U2RhC2 (I4/mmm): calculated and measured properties

Lattice constant a
- expt.: 3.464 Å (filled MoSi2 type)
- calculated, GGA-PBEsol: 3.419 Å

Band gap
- expt.: 0 eV (a metal, no gap)
- calculated, GGA-PBEsol: 0.00 eV
- calculated, mBEEF: 0.00 eV
- calculated, LDA: 0.00 eV
- calculated, r²SCAN: 0.00 eV
- calculated, GGA-PBE: 0.00 eV
- calculated, optB86b-vdW: 0.00 eV